| Crystal | Symmetry | Functional | Result | measured |
|---|---|---|---|---|
| C14 Laves phase LuOs2 | - | DFT-r2SCAN | energy above the convex hull 0.0 meV atom⁻¹; E_coh per atom 7.26 eV atom⁻¹; N(E_F) 0.96 per eV per atom; bare Sommerfeld coefficient 6.78 mJ/(mol K²); mass per unit volume 17.79 g/cm³; formation energy with SOC -0.446 eV atom⁻¹ | Sommerfeld coefficient = 14.49 mJ/(mol K²) (from the heat capacity, on a polycrystal) |
| Sr2ZnScO5 | Cmc2_1 | DFT-r2SCAN | vibrational entropy at 50 K 14.4 J/(mol K); vibrational entropy at 100 K 55.8 J/(mol K); vibrational entropy at 200 K 144.0 J/(mol K); vibrational entropy at 298 K 215.1 J/(mol K); vibrational entropy at 600 K 359.1 J/(mol K); vibrational entropy at 1000 K 470.7 J/(mol K) | - |
| TiGaGe | Cmcm | DFT-r2SCAN | energy above the convex hull 17 meV atom⁻¹; E_coh per atom 4.26 eV atom⁻¹; N(E_F) 0.50 per eV per atom; bare Sommerfeld coefficient 3.57 mJ/(mol K²); mass per unit volume 6.66 g/cm³ | - |
| ScAg3Au12 | P4/mmm | DFT-r2SCAN | energy above the convex hull 33 meV atom⁻¹; E_coh per atom 3.55 eV atom⁻¹; N(E_F) 0.34 per eV per atom; bare Sommerfeld coefficient 12.8 mJ/(mol K²); mass per unit volume 16.13 g/cm³; formation energy with SOC -0.195 eV atom⁻¹ | - |